First-principles data

When Bi1 O12 P3 Pb3 (space group #9) is calculated with SCAN, the a is 10.388 Å, the b-axis lattice constant is 14.665 Å, the unit-cell parameter c is 8.992 Å and the beta is 125.22 °.

When green phase BaHo2CuO5 is calculated with r2SCAN+rVV10, the a is 12.060 Å, the b-axis lattice constant is 5.616 Å and the unit-cell parameter c is 7.065 Å. When it is measured, a = 12.182, b = 5.663, c = 7.134 Å (diffraction, on the paper's own axes).

When HgSb4S8 (space group C2/c) is calculated with RPBE (remark: it relaxed far from the starting structure), the a is 28.562 Å, the b-axis lattice constant is 4.957 Å, the unit-cell parameter c is 30.946 Å and the beta is 102.64 °.

We ran r2SCAN on the Mg_Sn defect in Ir1 Sn2 (space group #225) (substituted fraction x = 1/16) and found that its a is 6.353 Å, its average distance from the dopant site to its 4 nearest neighbors is 2.801 Å and its change in cell volume per atom is -0.385 %.

When Ca1 Na2 S1 Sn1 Te3 (space group #8) (+3% (100) biaxial strain) is calculated with r2SCAN (remark: doubtful: two programs disagree under PBEsol), the a is 9.084 Å.

When pyrophanite (MnTiO3) (space group #148) is calculated with B3LYP, the a is 5.157 Å and the unit-cell parameter c is 14.444 Å. Experiment gives it a = 5.14, c = 14.36 Å (E2_2 (ilmenite type)).

When CsCl-type ErAu is calculated with PBE0, the a is 3.553 Å. As measured, ErAu (Pm-3m) has a = 3.527 Å (diffraction).

We ran HSE06 on Ag1 Au2 Cs1 Se2 (space group #12) (-0.8% (001) biaxial strain) and found that its a is 10.23 Å, its b-axis lattice constant is 6.513 Å, its unit-cell parameter c is 6.285 Å, its density is 6.309 g/cm³, its average nearest-neighbor distance ⟨d_NN⟩ is 2.680 Å and its distance from silver to the closest atom in its first coordination shell is 2.532 Å.

We ran r2SCAN on Y2AlSi2 (space group C2/m) and found that its a is 7.011 Å, its b-axis lattice constant is 8.756 Å, its unit-cell parameter c is 4.076 Å, its density is 4.255 g/cm³, its average nearest-neighbor distance ⟨d_NN⟩ is 2.682 Å and its mean interatomic distance between aluminum and its 4 nearest neighbouring atoms is 2.625 Å.

We ran r2SCAN on Au15 Pt1 (space group #187) and found that its a is 5.744 Å, its unit-cell parameter c is 9.754 Å, its density is 18.77 g/cm³ and its average nearest-neighbor distance ⟨d_NN⟩ is 2.863 Å.

We ran PBEsol on Fe4 Ge1 Hf5 (space group #123) and found that its a is 3.050 Å, its unit-cell parameter c is 16.77 Å, its density is 12.65 g/cm³ and its average nearest-neighbor distance ⟨d_NN⟩ is 2.703 Å.

We ran r2SCAN on Cd1 Cu2 S2 Se2 Sn1 (space group #5) (+1.5% (001) biaxial strain) and found that its a is 12.70 Å, its b-axis lattice constant is 5.792 Å, its unit-cell parameter c is 5.632 Å, its density is 5.214 g/cm³, its average nearest-neighbor distance ⟨d_NN⟩ is 2.393 Å and its distance from sulfur to the closest atom in its first coordination shell is 2.294 Å.

When alpha-Ti3SiC2 is calculated with optB86b-vdW, the a is 3.062 Å and the unit-cell parameter c is 17.643 Å. Experimentally, it has a = 3.067 Å.

We ran PBEsol on Be1 O4 S1 (space group #82) and found that its a is 4.536 Å and its unit-cell parameter c is 6.926 Å. In experiments on it, a = 4.493, c = 6.894 Å (tetragonal).

When σ-Ta2Al (space group P42/mnm) is calculated with HSEsol, the a is 9.854 Å and the unit-cell parameter c is 5.151 Å. Experimentally, Ta2Al (P42/mnm) has a = 9.828, c = 5.232 Å (Nb2Al type).

We ran r2SCAN on CaAuIn2 (space group Cmcm) and found that its a is 4.595 Å, its b-axis lattice constant is 10.85 Å and its unit-cell parameter c is 7.589 Å. Measurements on it find a = 4.564, b = 10.748, c = 7.597 Å (single crystal, single-crystal X-ray diffraction, on the paper's own axes).

We ran r2SCAN on Cu substituting for Mn in Sr2MnTe2F2 (space group P-4m2) (1 in 4) and found that its a is 4.227 Å, its unit-cell parameter c is 9.502 Å, its average distance from the dopant site to its 4 nearest neighbors is 2.632 Å and its change in cell volume per atom is -1.379 %.

We ran AM05 on CaFe4Sb12 skutterudite and found that its a is 9.054 Å. As measured, CaFe4Sb12 (Im-3) has a = 9.171 Å (skutterudite).

When Al1 P1 (space group #136) is calculated with r2SCAN, the a is 6.634 Å, the unit-cell parameter c is 3.893 Å, the density is 2.247 g/cm³, the average nearest-neighbor distance ⟨d_NN⟩ is 2.352 Å, the distance from phosphorus to the closest atom in its first coordination shell is 2.352 Å and the longest P–neighbour distance in the first coordination sphere is 2.386 Å. Experiment gives Al1 P1 (sphalerite, F-43m) a density of 2.36 g/cm³ (X-ray density).

We ran r2SCAN+D3(BJ) on A7 P (under uniaxial strain of -0.5% in the [1-100] direction) and found that its a is 3.428 Å, its unit-cell parameter c is 9.051 Å, its density is 3.338 g/cm³, its average nearest-neighbor distance ⟨d_NN⟩ is 2.278 Å, its distance from phosphorus to the closest atom in its first coordination shell is 2.278 Å and its longest P–neighbour distance in the first coordination sphere is 2.289 Å. When unstrained P (molecular P4) is measured, the density is 1.82 g/cm³.

We ran r2SCAN on the Ir_Pt defect (next to 5 Al and 7 Pt) in Al3 Pt5 (space group #55) (substituted fraction x = 1/20) and found that its a is 5.424 Å, its b-axis lattice constant is 10.77 Å, its unit-cell parameter c is 3.966 Å, its average distance from the dopant site to its 12 nearest neighbors is 2.742 Å and its change in cell volume per atom is -0.322 %.

When Ag1 Bi2 F8 (space group #12) (at 15 gigapascals) is calculated with r2SCAN, the a is 13.33 Å, the b-axis lattice constant is 3.686 Å, the unit-cell parameter c is 5.511 Å, the density is 8.901 g/cm³, the average nearest-neighbor distance ⟨d_NN⟩ is 2.258 Å and the distance from fluorine to the closest atom in its first coordination shell is 2.213 Å.

We ran r2SCAN on Bi1 La1 Rb2 S4 (space group #10) and found that its a is 7.336 Å, its b-axis lattice constant is 4.244 Å, its unit-cell parameter c is 8.055 Å, its density is 4.497 g/cm³, its average nearest-neighbor distance ⟨d_NN⟩ is 2.996 Å and its β (conventional cell) is 107.7 °.

When Mn substituting for In (site 2 of 2) in γ-InSe (space group R3m) (1 in 14) is calculated with r2SCAN+D3(BJ), the a is 4.038 Å, the unit-cell parameter c is 24.91 Å, the average distance from the dopant site to its 4 nearest neighbors is 2.561 Å and the change in cell volume per atom is -1.181 %.

We ran HSE06 on K2 O4 P1 Tl1 (space group #44) (+1.5% (001) biaxial strain) and found that its a is 5.801 Å, its b-axis lattice constant is 8.307 Å, its unit-cell parameter c is 6.010 Å, its density is 4.330 g/cm³, its average nearest-neighbor distance ⟨d_NN⟩ is 1.927 Å and its distance from oxygen to the closest atom in its first coordination shell is 1.536 Å.

We ran r2SCAN on Ta2NbIr (space group P4/mmm) and found that its a is 4.513 Å, its unit-cell parameter c is 3.301 Å, its density is 15.98 g/cm³ and its average nearest-neighbor distance ⟨d_NN⟩ is 2.796 Å.

When Nb5Ir (space group P2/m) is calculated with r2SCAN, the a is 4.590 Å, the b-axis lattice constant is 3.277 Å, the unit-cell parameter c is 7.241 Å, the density is 10.55 g/cm³, the average nearest-neighbor distance ⟨d_NN⟩ is 2.788 Å and the mean interatomic distance between iridium and its 8 nearest neighbouring atoms is 2.804 Å.

We ran HSE06 on Ge1 Pb4 S4 Se1 (space group #160) and found that its a is 4.152 Å, its unit-cell parameter c is 51.90 Å, its density is 7.127 g/cm³ and its average nearest-neighbor distance ⟨d_NN⟩ is 2.848 Å.

We ran r2SCAN on Ir1 La1 Pd1 Sb2 (space group #67) and found that its a is 6.553 Å, its b-axis lattice constant is 6.563 Å and its unit-cell parameter c is 10.42 Å.

We ran r2SCAN on Pb4 Sn1 Te5 (space group #71) and found that its a is 4.598 Å, its b-axis lattice constant is 6.503 Å, its unit-cell parameter c is 23.00 Å, its density is 7.658 g/cm³, its average nearest-neighbor distance ⟨d_NN⟩ is 3.236 Å and its smallest interatomic separation is 3.201 Å.

We ran PBEsol on ordered SnS0.2Se0.6Te0.2 (space group #160) (at 4 gigapascals) and found that its a is 4.146 Å, its unit-cell parameter c is 50.35 Å, its density is 6.580 g/cm³, its average nearest-neighbor distance ⟨d_NN⟩ is 2.902 Å, its distance from selenium to the closest atom in its first coordination shell is 2.912 Å and its longest Se–neighbour distance in the first coordination sphere is 2.919 Å.

We ran HSE06 on Ag3 Na3 Sb2 (space group #166) and found that its a is 5.774 Å, its unit-cell parameter c is 22.02 Å, its density is 4.983 g/cm³, its average nearest-neighbor distance ⟨d_NN⟩ is 2.969 Å, its distance from antimony to the closest atom in its first coordination shell is 2.735 Å and its longest Sb–neighbour distance in the first coordination sphere is 2.735 Å.